DFT results

## Mg2Ac2Ge2IBr (P2/m)
rev-vdW-DF2 results
remark: doubtful
mean electron effective mass: 0.50 m_e

## Sr6GaN2 (C2/m)
r2SCAN+rVV10 results
remark: metallic, and in good metals electrons carry most of the heat
bulk over shear modulus: 1.76
longitudinal sound speed: 3.87 km/s
transverse sound speed: 2.20 km/s
mean sound speed: 2.45 km/s
Debye temperature: 229 K
minimum lattice thermal conductivity: 0.46 W/(m K)

## orthorhombic ordered ZrS0.5Se1.5 (Pmm2)
r2SCAN+D3(BJ) results
volume: 24.9 Å³/atom

## wurtzite BeO (P63mc), F on O's site next to interstitial H
HSE06 results
remark: some electrons of F_O–H_i(-4) may be the host's own; F_O–H_i(-4) may not be converged
metastable transition level above valence band (-3/-4): 8.59 eV
metastable transition level below conduction band (-3/-4): 0.99 eV

## CrxZr1−xB2 (x = 0.75) (P6/mmm), random-alloy phase
r²SCAN results
mean nearest neighbour distances (Cr–B): 2.37 Å
mean nearest neighbour distances (Zr–B): 2.43 Å

## hexagonal iron diboride (FeB2) (P6/mmm)
rev-vdW-DF2+SOC results
net magnetic moment: 0.20 μB/atom

## Ba3FeTiN4 (P21/m)
r²SCAN results
calculated least direct gap: 0.61 eV

## rock salt europium sulphide
vdW-DF2 results
volume: 27.2 Å³/atom
measured: volume = 26.58 Å³/atom (diffraction)

## rhombohedral EuMnC2O6 (R-3)
r2SCAN+U results
energy above hull: 22 meV/atom
density: 4.48 g/cm³

## monoclinic ordered AuTe0.5S0.5 (Cm)
r2SCAN+rVV10 results
shear modulus: 12.2 GPa
Young's modulus: 32.2 GPa
Poisson ratio: 0.33
density: 9.52 g/cm³
hydrostatic bulk modulus: 24.3 GPa
universal anisotropy index: 6.6

## tetragonal magnesium platinum germanide (MgPt4Ge2) (P4_2/mnm)
r²SCAN results
states at the Fermi level: 0.49 per eV per atom

## monoclinic titanium telluride (Ti4Te5) (C2/m)
r2SCAN+rVV10 results
formation energy: -0.85 eV/atom